Simulation summary

DFT (r2SCAN) gives ordered Ba0.25Ca0.75Mg2 [#160] an E_above_hull of 16 meV/atom, an E_coh of 1.94 eV per atom, a Fermi-level density of states of 0.73 per eV per atom, a band value of the electronic specific heat coefficient of 5.13 mJ/(mol K²) and a theoretical density of 2.10 g cm⁻³.
DFT (r2SCAN) gives Cu6BeSnS8 [F-43m] an E_above_hull of 38 meV/atom, an E_coh of 3.82 eV per atom, a Fermi-level density of states of 0.67 per eV per atom, a band value of the electronic specific heat coefficient of 25.3 mJ/(mol K²), a theoretical density of 4.46 g cm⁻³ and a heat of formation with spin-orbit effects included of -0.442 eV per atom.
PBEsol+DMFT gives TiAu2 [#139] (+3.6% shear, axes [100] and [001]) a coefficient of the T-linear term in the electronic heat capacity of 6.174 mJ/(mol K²).
r²SCAN+rVV10 gives Ag3VSeS3 [#160] a vibrational entropy S_vib at T = 50 K of 60.0 J/(mol K), a vibrational entropy S_vib at T = 100 K of 124.0 J/(mol K), a vibrational entropy S_vib at T = 200 K of 223.2 J/(mol K), a vibrational entropy S_vib at T = 298 K of 292.8 J/(mol K), a vibrational entropy S_vib at T = 600 K of 425.6 J/(mol K) and a vibrational entropy S_vib at T = 1000 K of 526.4 J/(mol K).
DFT (r2SCAN) predicts that EuNi2As2 [#139] has an E_above_hull of 0.0 meV/atom, an E_coh of 4.24 eV per atom, a Fermi-level density of states of 0.59 per eV per atom, a band value of the electronic specific heat coefficient of 6.90 mJ/(mol K²) and a theoretical density of 8.27 g cm⁻³.
DFT (r2SCAN) predicts that monoclinic TaNi3 has an E_above_hull of 0.0 meV/atom, an E_coh of 5.82 eV per atom, a Fermi-level density of states of 0.43 per eV per atom, a band value of the electronic specific heat coefficient of 4.04 mJ/(mol K²), a theoretical density of 12.36 g cm⁻³ and a heat of formation with spin-orbit effects included of -0.345 eV per atom.
DFT (r2SCAN) predicts that CaNb2O3(PO4)2 [#15] has a heat capacity Cv at 50 K of 37 J/(mol K), a heat capacity Cv at 100 K of 109 J/(mol K), a heat capacity Cv at 200 K of 213 J/(mol K), a heat capacity Cv at 298 K of 272 J/(mol K), a heat capacity Cv at 600 K of 350 J/(mol K) and a heat capacity Cv at 1000 K of 379 J/(mol K).
DFT (r2SCAN) predicts that SrY3Ru [Pmma] has an E_above_hull of 47 meV/atom, an E_coh of 4.28 eV per atom, a Fermi-level density of states of 0.76 per eV per atom, a band value of the electronic specific heat coefficient of 8.95 mJ/(mol K²) and a theoretical density of 4.62 g cm⁻³.
DFT (r2SCAN) gives SnIrS [#14] a vibrational entropy S_vib at T = 50 K of 8.4 J/(mol K), a vibrational entropy S_vib at T = 100 K of 28.8 J/(mol K), a vibrational entropy S_vib at T = 200 K of 66.0 J/(mol K), a vibrational entropy S_vib at T = 298 K of 92.4 J/(mol K), a vibrational entropy S_vib at T = 600 K of 142.5 J/(mol K) and a vibrational entropy S_vib at T = 1000 K of 180.3 J/(mol K).
PBEsol+DMFT gives V3S4 [P63/m] a coefficient of the T-linear term in the electronic heat capacity of 19.572 mJ/(mol K²).
DFT (r2SCAN) predicts that PdCuZnAl [F-43m] has an E_above_hull of 54 meV/atom, an E_coh of 3.73 eV per atom, a Fermi-level density of states of 0.26 per eV per atom, a band value of the electronic specific heat coefficient of 2.44 mJ/(mol K²) and a theoretical density of 8.10 g cm⁻³.
r²SCAN+rVV10, harmonic, at constant volume predicts that CaY6Te8 [#225] has a harmonic phonon specific heat Cph at 298 K using the r2SCAN functional of 363 J/(mol K).
r²SCAN, harmonic, at constant volume gives K2Au3 [#71] a harmonic phonon specific heat Cph at 298 K using the r2SCAN functional of 122.5 J/(mol K).
r²SCAN+rVV10 gives Sr3Pa2PuAs6 [C2/m] an E_above_hull of 11 meV/atom, an E_coh of 4.87 eV per atom, a Fermi-level density of states of 0.59 per eV per atom, a band value of the electronic specific heat coefficient of 16.7 mJ/(mol K²), a theoretical density of 7.06 g cm⁻³ and a heat of formation with spin-orbit effects included of -1.412 eV per atom.
PBEsol+DMFT predicts that Hf4NbN4 [#87] (under an applied pressure of 5 GPa) has a coefficient of the T-linear term in the electronic heat capacity of 6.993 mJ/(mol K²).
DFT (r2SCAN) gives Cu3SeS [#186] an E_above_hull of 51 meV/atom, an E_coh of 3.61 eV per atom, a Fermi-level density of states of 0.57 per eV per atom, a band value of the electronic specific heat coefficient of 6.70 mJ/(mol K²) and a theoretical density of 5.93 g cm⁻³.
PET-OMAD-S (machine-learned potential) predicts that AlBP2 [#8] has a directionally averaged linear coefficient of thermal expansion (CTE) at 300 K of 3.755 10⁻⁶/K, a Grüneisen parameter at 300 K of 0.622, a Cp (300 K) of 74.28 J/(mol K) and a 298.15 K entropy of 66.88 J/(mol K).
DFT (PBEsol) predicts that NbPd [#123] has a lowest Γ-point phonon frequency excluding acoustic modes (imaginary reported as negative) of 146.3 1/cm, a directionally averaged linear coefficient of thermal expansion (CTE) at 300 K of 8.368 10⁻⁶/K, a Grüneisen parameter at 300 K of 2.131, a Cp (300 K) of 49.20 J/(mol K) and a 298.15 K entropy of 67.66 J/(mol K).
PBEsol+DMFT predicts that Ti2Ru6B [Fm-3m] has a coefficient of the T-linear term in the electronic heat capacity of 34.731 mJ/(mol K²).
Experimentally, RbCl (Fm-3m) has a linear thermal expansion coefficient of 36 10⁻⁶/K (300 K), a linear thermal expansion coefficient of 35.9 10⁻⁶/K (298 K), a linear thermal expansion coefficient of 38.13 10⁻⁶/K (powder, 293 to 463 K, X-ray diffraction) and a heat capacity of 52.41 J/(mol K) (298 K). Experimentally, RbCl (rocksalt, Fm-3m) has a Grüneisen parameter of 0 (low-temperature limit). DFT (PBEsol) gives RbCl [R3m] a lowest Γ-point phonon frequency excluding acoustic modes (imaginary reported as negative) of 60.24 1/cm, a directionally averaged linear coefficient of thermal expansion (CTE) at 300 K of 38.29 10⁻⁶/K, an α⊥c(300 K) of 38.52 10⁻⁶/K, a linear thermal expansion coefficient parallel to the c axis at 300 K of 37.82 10⁻⁶/K, a Grüneisen parameter at 300 K of 1.601 and a Cp (300 K) of 51.70 J/(mol K).
r²SCAN+rVV10 gives K4NaCe3Se8 [#166] an E_above_hull of 16 meV/atom, an E_coh of 4.26 eV per atom, a Fermi-level density of states of 0.92 per eV per atom, a band value of the electronic specific heat coefficient of 34.9 mJ/(mol K²) and a theoretical density of 4.27 g cm⁻³.
DFT (r2SCAN) gives Hf6CO [#163] an E_above_hull of 43 meV/atom, an E_coh of 7.07 eV per atom, a Fermi-level density of states of 0.22 per eV per atom, a band value of the electronic specific heat coefficient of 4.16 mJ/(mol K²), a theoretical density of 12.9 g cm⁻³ and a heat of formation with spin-orbit effects included of -0.992 eV per atom.
As measured, GeTe (R3m) has a heat capacity of 51.2 J/(mol K) (rhombohedral, 300 K). r²SCAN+rVV10 predicts that rhombohedral GeTe has a heat capacity Cv at 50 K of 25.6 J/(mol K), a heat capacity Cv at 100 K of 40.8 J/(mol K), a heat capacity Cv at 200 K of 47.4 J/(mol K), a heat capacity Cv at 298 K of 48.6 J/(mol K), a heat capacity Cv at 600 K of 49.6 J/(mol K) and a heat capacity Cv at 1000 K of 49.8 J/(mol K).
As measured, VB2 (P6/mmm) has a Sommerfeld coefficient of 4.74 mJ/(mol K²). PBEsol+DMFT predicts that AlB2-type VB2 [P6/mmm] has a coefficient of the T-linear term in the electronic heat capacity of 3.378 mJ/(mol K²).
DFT (r2SCAN) gives LiMo6S8 [#148] an E_above_hull of 28 meV/atom, an E_coh of 4.82 eV per atom, a Fermi-level density of states of 0.52 per eV per atom, a band value of the electronic specific heat coefficient of 18.4 mJ/(mol K²) and a theoretical density of 5.10 g cm⁻³.
DFT (r2SCAN) predicts that ZrCo4Ge2 [#136] has an E_above_hull of 49 meV/atom, an E_coh of 4.91 eV per atom, a Fermi-level density of states of 0.56 per eV per atom, a band value of the electronic specific heat coefficient of 9.31 mJ/(mol K²) and a theoretical density of 8.36 g cm⁻³.
r²SCAN+U gives Ba4CeMn3O12 [R-3m] a heat capacity Cv at 50 K of 88 J/(mol K), a heat capacity Cv at 100 K of 192 J/(mol K), a heat capacity Cv at 200 K of 330 J/(mol K), a heat capacity Cv at 298 K of 400 J/(mol K), a heat capacity Cv at 600 K of 470 J/(mol K) and a heat capacity Cv at 1000 K of 488 J/(mol K).
DFT (r2SCAN) gives Ni3Ga7 alloyed with Ag at 1 of 6 Ni positions and Zn at 3 of 14 Ga positions (remark: it fails the test of stability) a volume change on formation from the elements of -6.68 %, a formation energy relative to the pure elements of -0.200 eV/atom and an energy with respect to the most stable combination of other phases of 0.073 eV/atom.
DFT (r2SCAN) predicts that Nb6Mo5Al [#71] has an E_above_hull of 24 meV/atom, an E_coh of 6.02 eV per atom, a Fermi-level density of states of 0.57 per eV per atom, a band value of the electronic specific heat coefficient of 16.0 mJ/(mol K²) and a theoretical density of 8.80 g cm⁻³.
PBEsol+DMFT predicts that LaCo2Zn2 [I4/mmm] (on the lattice of LaPt2Zn2) has a coefficient of the T-linear term in the electronic heat capacity of 45.645 mJ/(mol K²).
PBEsol+DMFT predicts that V6Ga2CN [#12] has a coefficient of the T-linear term in the electronic heat capacity of 22.82 mJ/(mol K²).
DFT (r2SCAN) predicts that Mg5WIr6 [#71] has an E_above_hull of 0.0 meV/atom, an E_coh of 5.36 eV per atom, a Fermi-level density of states of 0.31 per eV per atom, a band value of the electronic specific heat coefficient of 8.9 mJ/(mol K²), a theoretical density of 13.66 g cm⁻³ and a heat of formation with spin-orbit effects included of -0.401 eV per atom.